Compound, Symmetry, Method, K0 [GPa], observed
Cu2Pt19Ir3Si12, P-42m, r2SCAN meta-GGA, 226, -
Er2AsO2, I4/mmm, SevenNet-l3i5 (machine-learned potential), 74, -
Al3ScC3, P6_3/mmc, r2SCAN meta-GGA, 177, -
In2Ga3As2Bi3, Imm2, SevenNet-0 (machine-learned potential), 36, -
CaN2H14B2, Pbcn, r2SCAN+rVV10, 21, -
Ag2Mg5, Ibam, r2SCAN meta-GGA, 53, -
Sn3NiLa2, Cm, r2SCAN meta-GGA, 67, -
BaLaCuO2(BO3), P4bm, r2SCAN meta-GGA, 117, -
ordered Cd0.375Zn0.625S0.625Se0.375, P3m1, PET-OMat-S+D3(BJ) (machine-learned potential), 63, -
MnTiSnO6, P42nm, r2SCAN+U, 226, -
Zr3O3N2, Cm, r2SCAN meta-GGA, 188, -
SrGaPO, R3m, r2SCAN+rVV10, 75, -
Ag2BeI4, I-42m, PET-OMAD-S (machine-learned potential), 16, -
Ca2AlGaO5, Cm, SevenNet-l3i5 (machine-learned potential), 123, -
B5P3Sb2, R3m, DFT (PBEsol), 134, -
Cu2Mg Laves phase, -, "PET-OMAD, Reuss's bound at 300 K, on a structure that the potential relaxed and DFT didn't", 89, "bulk modulus = 88 GPa (single crystal, 300 K, adiabatic, from single-crystal elastic constants)"
Al2GaBSb4, R3m, DFT (PBEsol), 59, -
MgP2, P21/c, r2SCAN meta-GGA, 55, -
ZnCu3Ca2Ge4, P-4m2, r2SCAN meta-GGA, 84, -
C20H6F10N2, P-1, r2SCAN+rVV10, 16, -
GaBi2Zr3, Cmcm, PET-OMAD-S (machine-learned potential), 92, -
Ir3YSi2, P6/mmm, PET-OMat-S (machine-learned potential), 204, -
orthorhombic CrAg2O4, -, r2SCAN meta-GGA, 66, "bulk modulus = 52 GPa (powder, 295 K, X-ray diffraction in a diamond-anvil cell to 3.5 GPa)"
ordered Ca2Sn0.75Ge0.25P2, P1, PET-OMat-S (machine-learned potential), 39, -
TiRu6Si5, Cmmm, r2SCAN meta-GGA, 274, -
Au3Y3Sb4, I-43d, r2SCAN meta-GGA, 86, -
antifluorite Na2Se, Fm-3m, r2SCAN+rVV10, 27, -
NbSrP2O8, C2/m, DFT (PBEsol), 67, -
Ga2BiSb, I-42d, DFT (PBEsol), 46, -
Si2Te3, P-31m, r2SCAN+rVV10, 32, -
Ba2YCu4O8, Cmmm, r2SCAN meta-GGA, 119, bulk modulus = 120 GPa (adiabatic)
BiAg2YS4, P2/m, r2SCAN meta-GGA, 68, -